Values from experiment

formula	ordered moment (measured) [μB]
Lu2V2O7 (Fd-3m, powder, for V, 5 K)	0.95